DFT results

According to r2SCAN+D3(BJ), C6H6N2O4S in Cc has a V/N of 10.0 Å^3/atom. As measured, it has a volume of 10.65 Å³/atom (291 K, diffraction).

At the HSE06 hybrid DFT level, tetragonal BMo2 in I4/mcm shows a V/N of 12.0 Å^3/atom. In the lab, BMo2 (I4/mcm) shows a volume of 12.15 Å³/atom (diffraction).